Compound & Space group & Case & expt. & Functional & V/N [A^3/atom] \\
\hline
Ni9Zn2Sn & P4/mmm & - & - & r²SCAN & 11.6 \\
CBrN & I4mm & at p = 4 GPa & - & HSE06+D3 & 20.3 \\
C4I2F6Te & C2/c & - & - & r2SCAN+D4 & 21.2 \\
ordered Y2CoIn0.5Ga1.5 & Cm & uniaxial strain ε = -1.5% along [010] & - & PBEsol & 20.4 \\
CsRbNaAlH6 & F-43m & - & - & SCAN & 14.8 \\
Th2Ru6C5 & P4/mbm & - & volume = 13.37 Å³/atom (diffraction) & r²SCAN & 13.3 \\
BaPtGe2 & Cmcm & - & - & r²SCAN & 23.4 \\
CsNO3 (cesium nitrate) & R3m & - & CsNO3 (P31): volume = 17.70 Å³/atom (diffraction) & r2SCAN+rVV10 & 17.8 \\